First-principles data

We ran r2SCAN+rVV10 on Bi$_{3}$MnRh (space group Cmmm, no. 65) and found that its average volume per atom is 25.1 Å³/atom.

We ran r²SCAN on NiZr6Cl15 (space group Im-3m) and found that its average volume per atom is 24.6 Å³/atom.

When Ba$_{2}$Ga$_{2}$Mg$_{3}$ (space group C2/m, no. 12) is calculated with r²SCAN, the average volume per atom is 29.8 Å³/atom.

We ran r2SCAN+rVV10 on C$_{8}$H$_{20}$O$_{4}$P$_{2}$Se$_{5}$ (space group P-1, no. 2) and found that its average volume per atom is 12.0 Å³/atom.

We ran r²SCAN on CoNi5Si3 (space group Amm2) and found that its average volume per atom is 10.7 Å³/atom.

When NiSnTm (space group Pnma, no. 62) is calculated with r2SCAN+rVV10, the average volume per atom is 19.2 Å³/atom.

When HfGeO4 (space group I41/amd) is calculated with r2SCAN+D3(BJ)-ATM, the average volume per atom is 11.6 Å³/atom. As measured, HfGeO4 (I41/a) has a volume of 10.34 Å³/atom (diffraction).

We ran PET-OMat-S (machine-learned potential) on WC-type ruthenium monoboride and found that its average volume per atom is 10.1 Å³/atom.

When AgInTe$_{4}$Zn$_{2}$ (space group I-42m, no. 121) is calculated with r2SCAN+rVV10, the average volume per atom is 30.7 Å³/atom.

We ran r2SCAN+rVV10 on Ag$_{4}$PtSe$_{3}$ (space group I4/m, no. 87) and found that its average volume per atom is 19.9 Å³/atom.

When ScAlO3 perovskite (space group Pnma) (on the r2SCAN structure) is calculated with AFQMC (remark: in a supercell of 20 atoms, carried to the infinite crystal by the RPA), the average volume per atom is 9.3 Å³/atom. Experimentally, it has a volume of 9.30 Å³/atom (293 K, diffraction).

We ran r²SCAN on alpha-magnesium pyrovanadate and found that its average volume per atom is 11.7 Å³/atom. In the lab, Mg2V2O7 (P21/c) shows a volume of 11.74 Å³/atom (diffraction).

We ran SevenNet-l3i5 (machine-learned potential) on As$_{2}$Cs$_{2}$Ga$_{2}$O (space group C2/m, no. 12) and found that its average volume per atom is 28.3 Å³/atom.

When 3R-molybdenum disulphide (uniaxial [1-100] strain of +1%) is calculated with PET-MAD-S 1.6+D3(BJ) (machine-learned potential), the average volume per atom is 17.9 Å³/atom. Experiment gives unstrained MoS2 (R3m) a volume of 17.68 Å³/atom (diffraction).

When Ca$_{7}$Ge$_{2}$N$_{2}$Sn (space group Cmmm, no. 65) is calculated with r²SCAN, the average volume per atom is 22.8 Å³/atom.

We ran r2SCAN+D3(BJ) on C4H8N2S2 (space group C2/c) (at 4 GPa) and found that its average volume per atom is 7.9 Å³/atom. In experiments on C4H8N2S2 (C2/c) at ambient pressure, the volume is 9.57 Å³/atom (273 K, diffraction).